When hexagonal Mg7Ga4 in P-6m2 is calculated with r²SCAN, the heat of formation is -0.14 eV per atom.

When tetragonal Nb4ZnGe in P4/mcc is calculated with r²SCAN, the heat of formation is -0.24 eV per atom.

When monoclinic Tb4Ni10Ga21 in C2/m is calculated with r²SCAN, the heat of formation is -0.54 eV per atom.

When rhombohedral RbClO3 in R3m is calculated with MS2, the heat of formation is -0.70 eV per atom. When it is measured, the formation enthalpy is -392.4 kJ/mol (298 K).

We ran r²SCAN on tetragonal GdNi4As2 in P4_2/mnm and found that its heat of formation is -0.62 eV per atom.

When hexagonal CaAg2 in P6/mmm is calculated with GGA-PBEsol, the heat of formation is -0.24 eV per atom. In the lab, CaAg2 (Imma) shows a formation enthalpy of -72 kJ/mol (by solution calorimetry).

We ran r²SCAN on double perovskite Ba2GdSbO6 and found that its heat of formation is -2.96 eV per atom.

When monoclinic C16H17ClO2Sn in Cc is calculated with r2SCAN+rVV10, the heat of formation is -0.14 eV per atom.

We ran HSE on TiNb2 in Cmcm and found that its heat of formation is 0.08 eV per atom.

We ran r²SCAN on orthorhombic Ag4PoSe in Amm2 and found that its heat of formation is -0.03 eV per atom.

We ran r²SCAN on rhombohedral AuTaH6 in R-3m and found that its heat of formation is 0.46 eV per atom.

When hexagonal CsLiSe in P-6m2 is calculated with LDA, the heat of formation is -1.20 eV per atom.